We ran r2SCAN+DMFT at 600 K, paramagnetic on MgNbO₃ [R3c] (double counting: following, bands: r2scan, kelvin: 600) and found that its energy gap from paramagnetic DMFT is 0.0 eV and its largest screened local moment along one axis from paramagnetic DMFT is 0.60 μ_B. When Fe₃Au [Pm3̄m] is calculated with PBEsol+DMFT at 600 K with a fixed double counting, paramagnetic, the energy gap from paramagnetic DMFT is 0.0 eV, the largest equal-time local moment along one axis in DMFT is 2.63 μ_B and the largest screened local moment along one axis from paramagnetic DMFT is 2.29 μ_B. We ran r2SCAN+DMFT at 600 K with a fixed double counting, paramagnetic on Y₆Ni₂Rh [Immm] (double counting: fixed, bands: r2scan, kelvin: 600) and found that its energy gap from paramagnetic DMFT is 0.0 eV, its DMFT mass enhancement is 1.03, its DMFT-calculated electronic heat capacity coefficient per f.u. is 17.0 mJ/(mol K²), its largest screened local moment along one axis from paramagnetic DMFT is 0.05 μ_B and its largest equal-time local moment along one axis in DMFT is 1.18 μ_B. When Ti₈C₂N₃ [C2/m] is calculated with PBEsol+DMFT at 600 K with a fixed double counting, paramagnetic, the energy gap from paramagnetic DMFT is 0.0 eV, the DMFT mass enhancement is 1.20, the DMFT-calculated electronic heat capacity coefficient per f.u. is 18.6 mJ/(mol K²), the largest equal-time local moment along one axis in DMFT is 1.55 μ_B and the largest screened local moment along one axis from paramagnetic DMFT is 0.10 μ_B. When Ni2In-type MnPtGa is calculated with r2SCAN+DMFT at 600 K with a fixed double counting, paramagnetic, the energy gap from paramagnetic DMFT is 0.0 eV, the largest equal-time local moment along one axis in DMFT is 3.78 μ_B and the largest screened local moment along one axis from paramagnetic DMFT is 3.64 μ_B. When L12 Ni₃Pt is calculated with r2SCAN+DMFT at 600 K with a fixed double counting, paramagnetic, the energy gap from paramagnetic DMFT is 0.0 eV, the largest equal-time local moment along one axis in DMFT is 1.03 μ_B and the largest screened local moment along one axis from paramagnetic DMFT is 0.30 μ_B. When B2 TiCo (double counting: fixed, bands: pbesol, kelvin: 600) is calculated with PBEsol+DMFT at 600 K with a fixed double counting, paramagnetic, the energy gap from paramagnetic DMFT is 0.0 eV, the DMFT mass enhancement is 1.68, the DMFT-calculated electronic heat capacity coefficient per f.u. is 10.7 mJ/(mol K²), the largest screened local moment along one axis from paramagnetic DMFT is 0.47 μ_B and the largest equal-time local moment along one axis in DMFT is 1.62 μ_B. Measurements on TiCo (Pm-3m) find a band gap of 0 eV (a metal, no gap). When Nb₃Mn₂Ge [I4₁/amd] (j: 1.0, double counting: fixed, bands: r2scan, kelvin: 600) is calculated with r2SCAN+DMFT at 600 K with J = 1 eV and a fixed double counting, paramagnetic, the energy gap from paramagnetic DMFT is 0.0 eV, the largest screened local moment along one axis from paramagnetic DMFT is 1.40 μ_B and the largest equal-time local moment along one axis in DMFT is 2.56 μ_B. When Mn₂Pt₂AlSi [P2₁/m] (double counting: fixed, kelvin: 600) is calculated with r2SCAN+DMFT at 600 K with a fixed double counting, paramagnetic, the energy gap from paramagnetic DMFT is 0.0 eV and the largest equal-time local moment along one axis in DMFT is 3.58 μ_B. We ran r2SCAN+DMFT at 600 K with a fixed double counting, paramagnetic on Fe₃GaSn₂ [P6/mmm] and found that its energy gap from paramagnetic DMFT is 0.0 eV, its largest equal-time local moment along one axis in DMFT is 2.20 μ_B and its DMFT local moment m_loc on long timescales is 1.56 μ_B. We ran PBEsol+DMFT at 600 K with a fixed double counting, paramagnetic on Fe3Co4Ga [P4/mmm] (double counting: fixed, bands: pbesol, kelvin: 600) and found that its energy gap from paramagnetic DMFT is 0.0 eV, its largest screened local moment along one axis from paramagnetic DMFT is 2.45 μ_B and its largest equal-time local moment along one axis in DMFT is 2.70 μ_B. We ran PBEsol+DMFT at 600 K with a fixed double counting, paramagnetic on Sr₂Ni₈P [Amm2] and found that its energy gap from paramagnetic DMFT is 0.0 eV, its DMFT mass enhancement is 1.99, its DMFT-calculated electronic heat capacity coefficient per f.u. is 56.7 mJ/(mol K²), its largest equal-time local moment along one axis in DMFT is 1.00 μ_B and its largest screened local moment along one axis from paramagnetic DMFT is 0.33 μ_B. When Co3Cu5 [R-3m] (double counting: fixed, bands: pbesol, kelvin: 600) is calculated with PBEsol+DMFT at 600 K with a fixed double counting, paramagnetic, the energy gap from paramagnetic DMFT is 0.0 eV, the DMFT mass enhancement is 1.93, the DMFT-calculated electronic heat capacity coefficient per f.u. is 49.6 mJ/(mol K²), the largest screened local moment along one axis from paramagnetic DMFT is 0.73 μ_B and the largest equal-time local moment along one axis in DMFT is 1.60 μ_B. When phi-Mn₃Al₁₀ (j: 0.5, double counting: fixed, bands: r2scan, kelvin: 600) is calculated with r2SCAN+DMFT at 600 K with J = 0.5 eV and a fixed double counting, paramagnetic, the energy gap from paramagnetic DMFT is 0.0 eV, the DMFT mass enhancement is 1.46, the DMFT-calculated electronic heat capacity coefficient per f.u. is 44.1 mJ/(mol K²), the largest screened local moment along one axis from paramagnetic DMFT is 0.49 μ_B and the largest equal-time local moment along one axis in DMFT is 1.83 μ_B. We ran r2SCAN+DMFT at 600 K with a fixed double counting, paramagnetic on Ni2Pd3Cu2Au [P4mm] and found that its energy gap from paramagnetic DMFT is 0.0 eV. When HfV₂Ga₄ [I4/mmm] is calculated with PBEsol+DMFT at 600 K with a fixed double counting, paramagnetic, the energy gap from paramagnetic DMFT is 0.0 eV, the DMFT mass enhancement is 1.27, the DMFT-calculated electronic heat capacity coefficient per f.u. is 7.1 mJ/(mol K²), the instantaneous local moment (DFT+DMFT) is 1.912 μ_B and the DMFT local moment m_loc on long timescales is 0.23 μ_B. Measurements on HfV2Ga4 (I4/mmm) find a band gap of 0 eV (a metal, no gap). We ran r2SCAN+DMFT at 600 K with J = 0.95 eV and a fixed double counting, paramagnetic on MgFeGe [P4/nmm] (j: 0.95, double counting: fixed, bands: r2scan, kelvin: 600) and found that its energy gap from paramagnetic DMFT is 0.0 eV, its largest screened local moment along one axis from paramagnetic DMFT is 0.73 μ_B and its largest equal-time local moment along one axis in DMFT is 1.90 μ_B. When cubic perovskite SrCoO3 [Pm-3m] (double counting: following, bands: pbesol, kelvin: 600) is calculated with PBEsol+DMFT at 600 K, paramagnetic, the energy gap from paramagnetic DMFT is 0.0 eV, the DMFT local moment m_loc on long timescales is 2.07 μ_B and the instantaneous local moment (DFT+DMFT) is 2.43 μ_B. When AcCo₂Ni₃ [Pmma] (double counting: fixed, bands: r2scan, kelvin: 600) is calculated with r2SCAN+DMFT at 600 K with a fixed double counting, paramagnetic, the energy gap from paramagnetic DMFT is 0.0 eV, the largest screened local moment along one axis from paramagnetic DMFT is 0.77 μ_B and the largest equal-time local moment along one axis in DMFT is 1.53 μ_B. We ran r2SCAN+DMFT at 600 K with a fixed double counting, paramagnetic on Co3Ni4Cu [R-3m] (double counting: fixed, bands: r2scan, kelvin: 600) and found that its energy gap from paramagnetic DMFT is 0.0 eV, its largest screened local moment along one axis from paramagnetic DMFT is 0.61 μ_B and its largest equal-time local moment along one axis in DMFT is 1.56 μ_B. When NbFe4Al8 [I4/mmm] (double counting: fixed, bands: pbesol, kelvin: 600) is calculated with PBEsol+DMFT at 600 K with a fixed double counting, paramagnetic, the energy gap from paramagnetic DMFT is 0.0 eV, the DMFT mass enhancement is 2.43, the DMFT-calculated electronic heat capacity coefficient per f.u. is 143.2 mJ/(mol K²), the largest screened local moment along one axis from paramagnetic DMFT is 0.93 μ_B and the largest equal-time local moment along one axis in DMFT is 1.87 μ_B. When FePd [I41/amd] (double counting: fixed, bands: pbesol, kelvin: 600) is calculated with PBEsol+DMFT at 600 K with a fixed double counting, paramagnetic, the energy gap from paramagnetic DMFT is 0.0 eV, the largest screened local moment along one axis from paramagnetic DMFT is 2.75 μ_B and the largest equal-time local moment along one axis in DMFT is 2.90 μ_B. When Zr₂Nb₄Fe₇ [R3̄m] (u: 6.2, double counting: fixed, bands: pbesol, kelvin: 600) is calculated with PBEsol+DMFT at 600 K with U = 6.2 eV and a fixed double counting, paramagnetic, the energy gap from paramagnetic DMFT is 0.0 eV, the DMFT mass enhancement is 2.22, the DMFT-calculated electronic heat capacity coefficient per f.u. is 157.8 mJ/(mol K²), the largest screened local moment along one axis from paramagnetic DMFT is 1.07 μ_B and the largest equal-time local moment along one axis in DMFT is 2.08 μ_B. When cubic perovskite CaNbO₃ [Pm3̄m] (u: 3.5, double counting: following, bands: pbesol, kelvin: 600) is calculated with PBEsol+DMFT at 600 K with U = 3.5 eV, paramagnetic, the energy gap from paramagnetic DMFT is 0.0 eV, the DMFT mass enhancement is 1.22, the DMFT-calculated electronic heat capacity coefficient per f.u. is 4.1 mJ/(mol K²), the largest screened local moment along one axis from paramagnetic DMFT is 0.16 μ_B and the largest equal-time local moment along one axis in DMFT is 1.49 μ_B. We ran PBEsol+DMFT at 600 K with J = 0.78 eV and a fixed double counting, paramagnetic on Cr₃Ga [Pm3̄n] (j: 0.78, double counting: fixed, bands: pbesol, kelvin: 600) and found that its energy gap from paramagnetic DMFT is 0.0 eV, its largest screened local moment along one axis from paramagnetic DMFT is 3.79 μ_B and its largest equal-time local moment along one axis in DMFT is 3.98 μ_B. When IrVO4 [I41md] (double counting: following, bands: r2scan, kelvin: 600) is calculated with r2SCAN+DMFT at 600 K, paramagnetic, the energy gap from paramagnetic DMFT is 0.0 eV, the largest screened local moment along one axis from paramagnetic DMFT is 0.10 μ_B and the largest equal-time local moment along one axis in DMFT is 1.53 μ_B. When HfIrZn [Pnma] (double counting: fixed, bands: r2scan, kelvin: 600) is calculated with r2SCAN+DMFT at 600 K with a fixed double counting, paramagnetic, the energy gap from paramagnetic DMFT is 0.0 eV, the DMFT mass enhancement is 1.01, the DMFT-calculated electronic heat capacity coefficient per f.u. is 2.4 mJ/(mol K²), the DMFT local moment m_loc on long timescales is 0.02 μ_B and the instantaneous local moment (DFT+DMFT) is 1.218 μ_B. When LuFe₄As₂ [P4₂/mnm] (double counting: fixed, bands: r2scan, kelvin: 600) is calculated with r2SCAN+DMFT at 600 K with a fixed double counting, paramagnetic, the energy gap from paramagnetic DMFT is 0.0 eV, the largest screened local moment along one axis from paramagnetic DMFT is 1.08 μ_B and the largest equal-time local moment along one axis in DMFT is 2.08 μ_B. We ran PBEsol+DMFT at 600 K with a fixed double counting, paramagnetic on chromium arsenide (CrAs) [P6₃/mmc] (double counting: fixed, bands: pbesol, kelvin: 600) and found that its energy gap from paramagnetic DMFT is 0.0 eV, its DMFT local moment m_loc on long timescales is 2.94 μ_B and its instantaneous local moment (DFT+DMFT) is 3.27 μ_B. As measured, CrAs (Pnma) has a band gap of 0 eV (a metal, no gap). When Mg₂V₃Mo₆N₁₂ [P3̄1m] (double counting: fixed, bands: r2scan, kelvin: 600) is calculated with r2SCAN+DMFT at 600 K with a fixed double counting, paramagnetic, the energy gap from paramagnetic DMFT is 0.0 eV. We ran PBEsol+DMFT at 600 K with a fixed double counting, paramagnetic on TiNb₅C₄ [C2/m] and found that its energy gap from paramagnetic DMFT is 0.0 eV, its DMFT mass enhancement is 1.09, its DMFT-calculated electronic heat capacity coefficient per f.u. is 12.2 mJ/(mol K²), its largest equal-time local moment along one axis in DMFT is 1.69 μ_B and its largest screened local moment along one axis from paramagnetic DMFT is 0.08 μ_B. When LuFe₂GeC [Cmcm] (double counting: fixed, bands: pbesol, kelvin: 600) is calculated with PBEsol+DMFT at 600 K with a fixed double counting, paramagnetic, the energy gap from paramagnetic DMFT is 0.0 eV, the DMFT mass enhancement is 2.14, the DMFT-calculated electronic heat capacity coefficient per f.u. is 35.2 mJ/(mol K²), the largest screened local moment along one axis from paramagnetic DMFT is 0.74 μ_B and the largest equal-time local moment along one axis in DMFT is 1.87 μ_B.